| compound | space group | method | result | experimental value |
|---|---|---|---|---|
| Ag2NiRhF8 | P2/m | r2SCAN+U | C_v(50 K) 70 J/(mol K); C_v(100 K) 140 J/(mol K); C_v(200 K) 224 J/(mol K); C_v(298 K) 258 J/(mol K); C_v(600 K) 288 J/(mol K); C_v(1000 K) 295 J/(mol K) | - |
| Ca3Ni3In | #63 | r2SCAN | convex hull distance ΔE_hull 57 meV per atom; cohesive energy of the solid 3.44 eV atom⁻¹; density of states at the Fermi energy 0.52 per eV per atom; unrenormalized Sommerfeld coefficient γ_0 8.61 mJ/(mol K²); crystallographic density D_x 4.63 g/cc | - |
| marcasite-type PtBi2 | - | r2SCAN+rVV10 | convex hull distance ΔE_hull 0.0 meV per atom; cohesive energy of the solid 4.01 eV atom⁻¹; density of states at the Fermi energy 0.42 per eV per atom; unrenormalized Sommerfeld coefficient γ_0 2.97 mJ/(mol K²); crystallographic density D_x 12.83 g/cc; energy of formation including the spin-orbit interaction -0.196 eV atom⁻¹ | PtBi2 (Pa-3): Sommerfeld coefficient = 2.001 mJ/(mol K²) (by relaxation calorimetry, on a single crystal); PtBi2 (pyrite, Pa-3): density = 13.526 g/cm³ (298 K) |
| Ag6MnF12 | #148 | r2SCAN+U | convex hull distance ΔE_hull 7 meV per atom; density of states at the Fermi energy 0.40 per eV per atom; unrenormalized Sommerfeld coefficient γ_0 18.1 mJ/(mol K²); crystallographic density D_x 5.59 g/cc | - |